Simulation summary

CdRhPuO$_6$ (space group P$\bar{3}$1c, #163)
functional: hybrid DFT (HSE06)
calculated band gap: 1.70 eV

Au3SnP7 (space group P21/m), Si on P's site, site 4f at 0.17 0.08 0.83, in the growth that favours it most
functional: r2SCAN with HSE06 band edges
defect formation energy with E$_F$ halfway between the VBM and CBM: 0.27 eV

LaBi$_5$O$_9$ (space group Cm, #8)
functional: r2SCAN+rVV10
atomic volume: 16.5 Å^3/atom

Sr$_4$AgIn$_3$ (space group P4/mmm, #123)
functional: DFT (r2SCAN)
bare Drude plasma energy: 4.72 eV
lowest unscreened intraband plasma energy over electric-field directions: 3.97 eV
lowest bulk plasmon energy: 9.96 eV
Q$_{LSP}$ (−ε′/ε″) at 633 nm: 0.85
solar-weighted absorptance of an optically thick sample: 34 %
daylight transmission at 10 nm thickness: 43 %

NbCoSi$_2$ (space group P4/nmm, #129)
functional: DFT (PBEsol)
K$_0$: 190 GPa

δ′-strontium metasilicate
functional: diffusion Monte Carlo on cohesion (with LDA's fixed nodes)
DMC cohesive energy: 6.214 eV atom⁻¹

Cu2InBSe4 (space group I-4), electrons
functional: r2SCAN+SOC
Seebeck coefficient at 600 K and a carrier concentration of 1e+18 cm⁻³: -319 uV/K
Seebeck coefficient at 600 K and a carrier concentration of 1e+19 cm⁻³: -145 uV/K
Seebeck coefficient at 600 K and a carrier concentration of 1e+20 cm⁻³: -66 uV/K

Li$_2$Bi(CO$_3$)(PO$_4$) (space group P2$_1$, #4)
functional: hybrid DFT (HSE06)
calculated band gap: 5.24 eV

BaCuRuO$_5$ (space group C2/c, #15)
functional: r2SCAN+U
largest magnetic moment from the spin density integrated over an atomic sphere: 0.86 Bohr magnetons
ΔE (lowest non-altermagnetic order minus lowest altermagnetic order): -34 meV per magnetic atom

TiRuIr$_2$ (space group P4/mmm, #123)
functional: DFT (r2SCAN)
minimum Ru–Ir interatomic distance: 2.72 Å
minimum Ti–Ir interatomic distance: 2.72 Å

Mg2MnTaO6 (space group P21/m)
functional: r2SCAN+U
m$_e$* (DOS): 2.6 m_e
conduction band effective density of states N$_c$ at 300 K: 1.1e+20 cm⁻³
energy separation to the next conduction band of the same spin: 0.98 eV
hole mass: 4.5 m_e
density of states effective mass of holes: 4.4 m_e
effective valence band density of states (300 K): 2.3e+20 cm⁻³

Ni$_8$As$_2$P (space group C2/m, #12), -1.6% (001) biaxial strain
functional: DFT (r2SCAN)
calculated band gap: 0.00 eV

Rh$_2$CoPtAl$_4$ (space group R$\bar{3}$m, #166), +1% (0001) biaxial strain
functional: DFT (r2SCAN)
magnetic moment per atom: 0.21 μ_B/atom

KNaGdTaO$_5$ (space group P4/nmm, #129)
functional: DFT (r2SCAN)
Θ$_{CW}$: -0.088 K

BaErFe$_4$O$_7$ (space group C2, #5)
functional: r2SCAN+U shifted to the HSE06 gap
RI at 589 nm (almost normal to the bc plane): 2.12
refractive index n along [010] at λ = 589 nm: 2.22
n(589 nm) at 3° from c: 3.63

Ba7Sb4O (space group C2/m)
functional: r2SCAN+rVV10
electron effective mass in a direction tilted 4 degrees from the a axis: 0.61 m_e
electron effective mass along b: 1.7 m_e
m$_e$* (4° from c*): 2.4 m_e

Na$_2$PtH$_6$ (space group Fm$\bar{3}$m, #225), sodium-site cadmium
functional: r2SCAN with HSE06 band edges
remark: further charges may be stable
zero-phonon energy for hole capture at a centre of charge 0: 3.65 eV
Franck–Condon shift for hole capture at charge 0: 0.97 eV
mean phonon energy E$_{ph}$ for capture of a hole by the 0 charge state: 40 meV
Huang–Rhys factor (lower bound) for hole capture in the 0 charge state: 24.6
classical hole capture barrier from the configuration coordinate diagram (initial charge 0): 1.83 eV
emission peak energy for radiative hole capture in charge state 0: 2.67 eV

Sr$_2$Ca$_2$Ni$_3$C$_5$ (space group C2/m, #12)
functional: DFT (r2SCAN)
absorption cross section per particle volume (C$_{abs}$/V) for a small sphere immersed in water, 400 to 700 nm: 19 μm²/μm³
absorption cross section per particle volume (C$_{abs}$/V) for a small sphere immersed in water, 700 to 1350 nm: 6.8 μm²/μm³

SrSiF (space group R$\bar{3}$m, #166)
functional: MS2
hole effective mass (harmonic mean over directions): 1.182 m_e

Heusler Ni$_2$CuSn, +0.75% uniaxial strain parallel to [001]
functional: SevenNet-l3i5 (machine-learned potential)
atomic volume: 13.3 Å^3/atom
experiment: unstrained Ni2CuSn (Fm-3m): volume = 13.05 Å³/atom (diffraction)

LaPdAl$_4$Ge$_2$ (space group R$\bar{3}$m, #166)
functional: DFT (r2SCAN)
interband contribution to ε$_2$ at 3 eV: 13
interband contribution to ε$_2$ at 5 eV: 9.7

TlTiHF$_6$ (space group P1, #1)
functional: DFT (r2SCAN)
E$_{hull}$: 11 meV atom⁻¹
cohesive energy: 4.48 eV atom⁻¹
density ρ: 4.59 g/cm³
DFT+SOC formation energy: -2.855 eV atom⁻¹

Au$_6$SnSb (space group I4/mmm, #139)
functional: DFT (r2SCAN)
total DOS at the Fermi energy calculated with SOC: 0.19 per eV per atom

Am$_2$BN$_2$I (space group P2$_1$/m, #11)
functional: DFT (r2SCAN)
heat of formation: -1.32 eV atom⁻¹

BaSrMgAs$_2$ (space group Cmc2$_1$, #36)
functional: r2SCAN+rVV10
C$_{11}$: 91.7 GPa
C$_{12}$: 30.0 GPa
C$_{13}$: 24.6 GPa
C$_{22}$: 74.6 GPa
C$_{23}$: 28.9 GPa
C$_{33}$: 51.2 GPa

CaPdAu$_2$ (space group P4/mmm, #123)
functional: DFT (r2SCAN)
free-carrier plasma frequency: 5.30 eV
rms electron group velocity at E$_F$: 9.05 ×10⁵ m/s
ρ$_0$ × λ: 17.8 ×10⁻¹⁶ Ω m²
minimum plasma frequency: 4.15 eV
maximum plasma energy ħω_p: 5.79 eV
ρλ along the most favorable axis: 16.0 ×10⁻¹⁶ Ω m²

iron carbonate (space group C2/c, #15)
functional: r2SCAN+U
C$_{44}$: 34.9 GPa
C$_{55}$: 28.6 GPa
C$_{66}$: -22.7 GPa
C$_{15}$: -9.9 GPa
C$_{25}$: -5.0 GPa
C$_{35}$: -3.9 GPa

Na2SrSnS4 (space group R3c)
functional: r2SCAN+SOC
spin splitting ΔE$_{VB}$: 0.00 meV
conduction-electron spin splitting: 0.00 meV

Rb$_2$SeS (space group Cmcm, #63)
functional: r2SCAN+rVV10
E$_{hull}$: 31 meV atom⁻¹
cohesive energy: 2.94 eV atom⁻¹
density ρ: 3.47 g/cm³

Sc$_6$PdGa$_2$ (space group Immm, #71)
functional: DFT (r2SCAN)
Ga 4p orbital occupancy per atom: 2.8
centroid of the occupied Ga 4p PDOS (E$_F$ = 0): -1.87 eV

a-Si$_{0.69}$Ta$_{0.21}$Al$_{0.1}$O$_{1.49}$N$_{0.37}$
functional: DFT (r2SCAN)
remark: a learned potential made the glass
ΔE$_{form}$: -2.470 eV atom⁻¹

PbCd(CO$_3$)$_2$ (space group R$\bar{3}$, #148)
functional: r2SCAN shifted to the HSE06 gap+SOC
zero-frequency electronic refractive index: 1.85
optical dielectric constant: 3.42
refractive index at 589 nm: 1.89
double refraction at long wavelengths: 0.187
refractive-index anisotropy at 589 nm: 0.202
constringence: 32